crystal  symmetry  system  experiment  functional  remark  result
PtRuTiZn  F-43m  -  -  MACE-MPA-0 (machine-learned potential)  -  Voigt–Reuss–Hill shear modulus 58.53 GPa; aggregate Young's modulus Y (VRH) 161.7 GPa; maximum zone-centre vibrational frequency of the computational cell 277.5 cm-1; isotropic Poisson ratio (VRH) 0.382; longitudinal sound speed in the polycrystalline material 5.093 km/s; transverse wave speed c_T in a polycrystalline solid 2.229 km/s
LaMn4O12Sr3  P-42m  -  -  r²SCAN+U  -  mean net atomic charge of Sr from Bader analysis 1.62 e; mean net atomic charge of La from Bader analysis 2.17 e; mean net atomic charge of Mn from Bader analysis 1.96 e; mean net atomic charge of O from Bader analysis -1.24 e
Al7Co5Sc6  P6_3/mcm  -  -  DFT (r2SCAN)  -  scandium electric field gradient (V_zz) 1.39 ×10²¹ V/m²; (V_xx − V_yy)/V_zz at the Sc site 0.39; Sc quadrupolar coupling magnitude 7.42 MHz; highest zero-field quadrupole resonance frequency of the Sc nuclei 1.56 MHz
F7LaRb3  Cm  -  -  DFT (r2SCAN)  -  D(E_F) 0.23 per eV per atom
C9H15N3O  P-1  -  -  r²SCAN+rVV10  -  energy spacing of the two uppermost valence bands 0.03 eV
RhRu2V  P4/mmm  -  -  DFT (r2SCAN)  -  L* 88; CIE 1976 a* coordinate -2; b* (CIELAB color) -1; CIE 1976 a,b chroma 2
Ti3RuZn4  P4/mmm  -  -  HSEsol  -  mean density of states in a window of roughly ±0.2 eV centred on E_F 0.598 states/eV per atom
Ag8Sc2Zn  C2/m  -  -  DFT (r2SCAN)  -  optical absorption per unit volume of a small spherical particle in water between 400 and 700 nm 19 μm²/μm³; optical absorption per unit volume of a small spherical particle in water between 700 and 1350 nm 6.2 μm²/μm³
CdMg2Sb6Sr3Zn3 (01-16)  P3m1  -  -  DFT (r2SCAN)  perhaps lowered by a distortion  specific surface energy 0.50 J m⁻²
CrFrP2S7  C2  -  -  r²SCAN+rVV10  -  Cr-site μ_spin magnitude (incl. SOC) 2.71 μ_B
BeCd3Te4 (1 1 0)  I-42m  -  -  band alignment in G0W0 (on r²SCAN's bands)  -  E_vac − E_VBM (G0W0, lowest-energy surface) 6.36 eV; surface electron affinity χ at the G_0W_0 level 4.03 eV
Fe2Pd9V  P4/mmm  -  -  DFT (r2SCAN)  -  bulk elastic modulus 187 GPa
CrS3Sb  Pnma  -  band gap 0.9 eV (resistivity against temperature)  hybrid DFT (HSE06)  -  calculated E_g 1.63 eV
Cs3H5Pt  P4/mbm  holes  -  HSE06+SOC  -  600 K Seebeck coefficient when doped to 1e+18 carriers per cubic centimeter 544 μV/K; 600 K Seebeck coefficient when doped to 1e+19 carriers per cubic centimeter 348 μV/K; 600 K Seebeck coefficient when doped to 1e+20 carriers per cubic centimeter 168 μV/K
IrMgNbRu  F-43m  -  -  DFT (r2SCAN)  -  G 117 GPa; Young's modulus 299 GPa; Poisson's ratio 0.27; mass per unit volume 11.2 g/cm³; K 221 GPa; A^U 0.00
GaIrMg2  P6_3/mmc  -  -  DFT (r2SCAN)  -  plasma frequency 5.18 eV; root mean square (RMS) electron velocity on the Fermi surface 5.93 ×10⁵ m/s; ρλ 12.1 ×10⁻¹⁶ Ω m²; lowest Drude plasma frequency 3.96 eV; ω_p,max 5.69 eV; ρλ product along the best axis 11.1 ×10⁻¹⁶ Ω m²
AlLiS4Zn2  I-4  -  -  r²SCANh  -  calculated E_g^dir 4.16 eV; mass per unit volume 3.12 g/cm³; decomposition energy ΔE_d (compound minus competing phases) 12 meV/atom
Fe6GaGe  P4/mmm  -  -  DFT (r2SCAN)  -  magnetic moment 1.85 μB per atom
Ba3Fe2RhO9  P-3m1  -  -  r²SCAN+U shifted to the HSE06 gap  -  static index of refraction (electronic only) 2.94; ε_inf 8.65; refractive index at 589 nm 2.99; zero-frequency electronic birefringence Δn(0) 0.063; refractive-index anisotropy at 589 nm 0.321; direct optical absorption onset E_onset at 1 μm⁻¹ 1.28 eV
CuP2Zr  P4/nmm  -  -  vdW-DF-cx  doubtful: the average over energy may be far from the value at the Fermi level itself, and can even change the other way  mean density of states in a window of roughly ±0.2 eV centred on E_F 0.333 states/eV per atom
AlNNiO  P4/nmm  -  -  DFT (LDA)  -  mean density of states in a window of roughly ±0.2 eV centred on E_F 0.442 states/eV per atom
Co5Fe3Mn2  P4/mmm  -  -  DFT-PBEsol  -  volume per atom 10.2 Å³/atom
DyErO2S  P3m1  -  -  hybrid DFT (HSE06)  4f levels left out  calculated E_g 4.12 eV
CoFe8Rh6Ru  Pm-3m  -  -  DFT (r2SCAN)  -  mass per unit volume 9.62 g/cm³; decomposition energy ΔE_d (compound minus competing phases) 17 meV/atom; cohesive energy E_c 5.26 eV/atom; density of states at the Fermi energy 0.61 per eV per atom
LiBaPO4  P63  -  -  DFT (r2SCAN)  -  G 36 GPa; Young's modulus 93 GPa
In2La5Te2  Cmce  -  -  r²SCAN+rVV10  -  mean net atomic charge of La from Bader analysis 1.25 e; mean net atomic charge of In from Bader analysis -1.65 e; mean net atomic charge of Te from Bader analysis -1.47 e
AgTeSe3  C2/m  -  -  r²SCAN+rVV10  -  bulk elastic modulus 26 GPa
Ge2N3Na  Cmc2_1  -  -  DFT (r2SCAN)  -  mass per unit volume 4.76 g/cm³; decomposition energy ΔE_d (compound minus competing phases) -124 meV/atom; cohesive energy E_c 4.19 eV/atom
CaGa4Ir2Rh  R-3m  -  -  DFT (r2SCAN)  -  Fermi-level density of states g(E_F) in the presence of SOC 0.35 per eV per atom
TiTaNi2Al4  Pmm2  -  -  PET-OMat-S (machine-learned potential)  -  softest optical mode frequency at q = 0 (negative if unstable) 90.39 cm-1
YTlSe2  P63/mmc  -1% biaxial strain in the (0001) plane  -  hybrid DFT (HSE06)  -  calculated minimum direct band gap 2.970 eV
MgI2/WSeS bilayer  -  -  -  r²SCAN+rVV10  -  E_b 12.3 meV Å⁻²; interlayer distance d 3.54 angstrom; interface dipole -0.103 eV